DFT results

compound & symmetry & method & E_f [eV per atom] & measured \\
\hline
12R-lead iodide & - & HSE06+D3 & -0.7 & PbI2 (P-3m1): formation enthalpy = -41.77 kcal/mol (298 K) \\
IrGa3 intermetallic & P4_2/mnm, #136 & r2SCAN meta-GGA & -0.4 & formation enthalpy = -165 kJ/mol (298 K, direct synthesis calorimetry) \\
TcAsP3 & P-1, #2 & r2SCAN meta-GGA & -0.4 & - \\
Al3P2Sb & Imm2 & TPSS & -0.4 & - \\
MgCd5Zn2 & Amm2 & r2SCAN meta-GGA & 0.0 & - \\
KNaLu2O4 (potassium sodium lutetium oxide) & R-3m, #166 & r2SCANh & -3.0 & - \\
BaCuH3 & Pm-3m & r2SCAN+rVV10 & -0.4 & - \\
ZrTi2TaSi8 (zirconium titanium tantalum silicide) & Pmm2, #25 & rSCAN & -0.5 & - \\
Zr5NiSb9 (zirconium nickel antimonide) & P4/n, #85 & r2SCAN meta-GGA & -0.6 & - \\
ZnThWO6 & P-1 & r2SCAN meta-GGA & -2.7 & - \\
breithauptite (NiSb) & P63/mmc & DFT (PBE) & -0.3 & formation enthalpy = -66.2 kJ/mol (γ) \\
SrMgH4 (strontium magnesium hydride) & Cmc2_1, #36 & HSE06 hybrid DFT & -0.4 & - \\
La2CeO5 (lanthanum cerium oxide) & C2/c, #15 & r2SCAN meta-GGA & -3.7 & - \\
zirconium diiodide & Pmn2_1, #31 & r2SCAN+D3 & -1.0 & ZrI2 (phase not stated): formation enthalpy = -259 kJ/mol, or -0.895 eV/atom (298 K) \\
Li2HfN2 (lithium hafnium nitride) & P-3m1, #164 & r2SCAN meta-GGA & -1.4 & - \\
Na2Sr2Hg intermetallic & P4/mmm, #123 & DFT (PBEsol) & -0.2 & - \\